Calculated properties

Calculations on IrSr5Ba4 in #139 with r²SCAN yield an elastic stiffness C11 of 22.0 GPa, an elastic stiffness C12 of 2.0 GPa, an elastic stiffness C13 of 7.6 GPa, an elastic stiffness C33 of 22.3 GPa, an elastic stiffness C44 of 8.6 GPa and an elastic stiffness C66 of 3.9 GPa. With r²SCAN, we obtain for In3AuAgPtY3 in #174 an incompressibility of 92 GPa. Calculations on Zn8Mg3Ca in #156 with r²SCAN yield a shear modulus of elasticity of 36.8 GPa, a Young's modulus of 93.7 GPa, a Poisson coefficient of 0.27, a mass density of 5.21 g/cm3, a hydrostatic bulk modulus of 68.5 GPa and a universal anisotropy factor A_U of 0.17. With GGA-PBEsol, we obtain for PdWTa6 in #139 (remark: without LO-TO splitting) a highest phonon wavenumber at q = 0 (without LO–TO splitting) of 191 cm-1. With r²SCAN, we obtain for Cr2Ba2CsH11 in #139 a magnitude of C_Q(Ba) of 3.65 MHz, a highest Ba NQR frequency of 1.83 MHz, a principal component of the electric field gradient at the chromium site of 2.38 ×10²¹ V/m², a quadrupole asymmetry parameter for chromium of 0.00, a magnitude of C_Q(Cr) of 8.64 MHz and a highest Cr NQR frequency of 4.32 MHz. Calculations on AuIrHf4 in #123 with r²SCAN yield a resistivity × MFP, worst axis of 37.9 ×10⁻¹⁶ Ω m². Calculations on magnesium incorporated on the gallium sublattice (Mg_Ga) in defect chalcopyrite Ga2ZnTe4 (site 2c at 0 0.5 0.25, in the growth that favours it most) with r2SCAN+rVV10 with HSE06 band edges yield a formation energy with the Fermi level at midgap of 0.23 eV. Calculations on p-type transport in NH6PO4 in #122 with r2SCAN + SOC (remark: The holes are so heavy that they may hop rather than move in bands, which the calculation assumes) yield a S at carrier concentration 1e+18 cm⁻³ and T = 900 K of 888 μV K⁻¹, a S at carrier concentration 1e+19 cm⁻³ and T = 900 K of 690 μV K⁻¹, a S at carrier concentration 1e+20 cm⁻³ and T = 900 K of 492 μV K⁻¹ and a S at carrier concentration 1e+21 cm⁻³ and T = 900 K of 292 μV K⁻¹. Calculations on VTiF6 in #148 with r2SCAN+U yield a K/μ of 0.54, a longitudinal sound velocity v_L of 4.01 km/s, a transverse speed of sound of 2.93 km/s, an average sound speed v_avg of 3.16 km/s, a Debye temperature (Θ_D) of 392 K and a lower limit of lattice thermal conductivity of 0.95 W m⁻¹ K⁻¹. Calculations on MgBa2Si2O7 in #113 with a hybrid's calculation of manganese's light (HSE06 ΔSCF on r2SCAN+U's structure, scaled to measurement) yield a Mn²⁺ photoluminescence (PL) energy of 2.263 eV. Calculations on GaPtTh in #189 with r²SCAN yield a bandgap calculated with spin–orbit coupling (SOC) of 0.00 eV. Calculations on CoCaF4 in #88 with r2SCAN+U (remark: has imaginary modes) yield a most negative phonon frequency of -42 cm-1, a maximum phonon frequency of 515 cm-1 and a highest zone-center longitudinal optical phonon frequency of 515 cm-1. With r2SCAN+rVV10, we obtain for SO3 in P21/c an elastic stiffness C46 of -1.5 GPa. Calculations on GaFeV6 in #200 with r²SCAN yield a smallest vanadium–vanadium separation d_min of 2.27 Å, a first-neighbor distance r(V–Fe) of 2.61 Å and a first-neighbor distance r(V–Ga) of 2.64 Å. With r²SCAN, we obtain for BiGa3Pd4La2 in #115 a ΔE_f of -0.81 eV/atom. With r2SCAN+U, we obtain for the (110) surface of Ni5O8 in C2/m (ending in O over O, from the bulk band edges) a surface EA of 4.97 eV.